{"formula": "KBH5C6N3 (P-1, 64 atoms per cell, 100 K, diffraction)", "source": "experimental", "unit-cell volume [Å³]": 879.8}
{"formula": "FeV2O4 (Fd-3m, Z = 8, 300 K, X-ray powder diffraction)", "source": "experimental", "unit-cell volume [Å³]": 603.7}